{"compound": "L12 TiPt3", "system": "on the lattice of HfPt3", "method": "PBEsol+DMFT", "electronic heat capacity coefficient γ [mJ/(mol K²)]": 2.936}
{"compound": "CaCo2Si2", "space_group": "I4/mmm", "system": "on the lattice of CaAg2Si2", "method": "PBEsol+DMFT", "electronic heat capacity coefficient γ [mJ/(mol K²)]": 20.525}
{"compound": "Ti4Pt5Al", "space_group": "P4/mmm", "method": "PBEsol+DMFT", "electronic heat capacity coefficient γ [mJ/(mol K²)]": 24.89}
{"compound": "SrCaIr2Fe2Ge4", "space_group": "C222", "method": "PBEsol+DMFT", "electronic heat capacity coefficient γ [mJ/(mol K²)]": 48.70}
{"compound": "Ni2CuAl3", "space_group": "P-3m1", "method": "PBEsol+DMFT", "electronic heat capacity coefficient γ [mJ/(mol K²)]": 3.996}
{"compound": "Co2AgS4", "space_group": "Fd-3m", "system": "at 2.5 GPa", "method": "PBEsol+DMFT", "electronic heat capacity coefficient γ [mJ/(mol K²)]": 11.060}
{"compound": "VNbAs2P2", "space_group": "Cm", "system": "on the lattice of TaNbAs2P2", "method": "PBEsol+DMFT", "electronic heat capacity coefficient γ [mJ/(mol K²)]": 1.374}
{"compound": "1T-NiTe2", "method": "PBEsol+DMFT", "electronic heat capacity coefficient γ [mJ/(mol K²)]": 4.404, "lab value": "Sommerfeld coefficient = 4.59 mJ/(mol K²) (from the low-temperature heat capacity, on a single crystal)"}
{"compound": "Fe4CoPd3B4", "space_group": "Amm2", "system": "on the lattice of Fe4CoNi3B4", "method": "PBEsol+DMFT", "electronic heat capacity coefficient γ [mJ/(mol K²)]": 137.5}
{"compound": "Sc4Pd2Al", "space_group": "R-3m", "system": "(0001) surface, 7.3 Å film", "method": "PBEsol+DMFT", "electronic heat capacity coefficient γ [mJ/(mol K²)]": 15.407}
{"compound": "Nb3CoAl3Ge2", "space_group": "P-62m", "method": "PBEsol+DMFT", "electronic heat capacity coefficient γ [mJ/(mol K²)]": 7.083}
{"compound": "NbVCrCo", "space_group": "I4/mmm", "method": "PBEsol+DMFT", "electronic heat capacity coefficient γ [mJ/(mol K²)]": 15.972}
{"compound": "MnP-type VS", "system": "+1.5% shear strain between [001] and [100]", "method": "PBEsol+DMFT", "electronic heat capacity coefficient γ [mJ/(mol K²)]": 6.904}
{"compound": "Pt2NiAg3", "space_group": "C2/m", "method": "PBEsol+DMFT", "electronic heat capacity coefficient γ [mJ/(mol K²)]": 15.978}
{"compound": "CoPtCu", "space_group": "Imm2", "method": "PBEsol+DMFT", "electronic heat capacity coefficient γ [mJ/(mol K²)]": 79.35}
{"compound": "Co4Fe3Ni", "space_group": "P-4m2", "method": "PBEsol+DMFT", "electronic heat capacity coefficient γ [mJ/(mol K²)]": 122.88}
{"compound": "Ti2IrPtNi2Ga2", "space_group": "P-4m2", "system": "on the lattice of Ti2IrPtNi2Al2", "method": "PBEsol+DMFT", "electronic heat capacity coefficient γ [mJ/(mol K²)]": 19.624}
{"compound": "A15 Nb3Ge", "space_group": "Pm-3n", "method": "PBEsol+DMFT", "electronic heat capacity coefficient γ [mJ/(mol K²)]": 17.872, "lab value": "Sommerfeld coefficient = 30 mJ/(mol K²) (A15)"}
{"compound": "Sc3Rh2In3", "space_group": "P-62m", "method": "PBEsol+DMFT", "electronic heat capacity coefficient γ [mJ/(mol K²)]": 16.752}
{"compound": "Sc3Hf2TaCo6", "space_group": "Cmmm", "method": "PBEsol+DMFT", "electronic heat capacity coefficient γ [mJ/(mol K²)]": 51.00}
{"compound": "Pd5Ni7", "space_group": "C2/m", "system": "(100) face, 5.8 Å film", "method": "PBEsol+DMFT", "electronic heat capacity coefficient γ [mJ/(mol K²)]": 238.9}
{"compound": "Ta2VC3", "space_group": "P4/nmm", "method": "PBEsol+DMFT", "electronic heat capacity coefficient γ [mJ/(mol K²)]": 6.186}
{"compound": "MoWO5", "space_group": "I4mm", "method": "PBEsol+DMFT", "electronic heat capacity coefficient γ [mJ/(mol K²)]": 8.603}
{"compound": "CrV2MoN4", "space_group": "P-3m1", "system": "P-3m1 order with 18% unlike pairs", "method": "PBEsol+DMFT", "electronic heat capacity coefficient γ [mJ/(mol K²)]": 9.912}
{"compound": "Ni8Mg", "space_group": "I4/mmm", "method": "PBEsol+DMFT", "electronic heat capacity coefficient γ [mJ/(mol K²)]": 116.37}
{"compound": "Ir2Ni", "space_group": "Pnma", "method": "PBEsol+DMFT", "electronic heat capacity coefficient γ [mJ/(mol K²)]": 10.944}
{"compound": "hexagonal FeGe", "method": "PBEsol+DMFT", "electronic heat capacity coefficient γ [mJ/(mol K²)]": 40.28, "lab value": "FeGe (P213): Sommerfeld coefficient = 10.6 mJ/(mol K²) (at low temperatures, from the heat capacity, on single crystals)"}
{"compound": "CoPdB2", "space_group": "P21/c", "system": "-2% uniaxial strain along [010]", "method": "PBEsol+DMFT", "electronic heat capacity coefficient γ [mJ/(mol K²)]": 6.340}
{"compound": "TaRh3", "space_group": "P6_3/mmc", "method": "PBEsol+DMFT", "electronic heat capacity coefficient γ [mJ/(mol K²)]": 6.736}
{"compound": "TaCo", "space_group": "P6_3/mmc", "system": "(10-10) face, 4.3 Å film", "method": "PBEsol+DMFT", "electronic heat capacity coefficient γ [mJ/(mol K²)]": 19.240}
{"compound": "SnMoS2Se2", "space_group": "Pm", "method": "PBEsol+DMFT", "electronic heat capacity coefficient γ [mJ/(mol K²)]": 2.454}
{"compound": "VTaCO", "space_group": "P-6m2", "method": "PBEsol+DMFT", "electronic heat capacity coefficient γ [mJ/(mol K²)]": 9.980}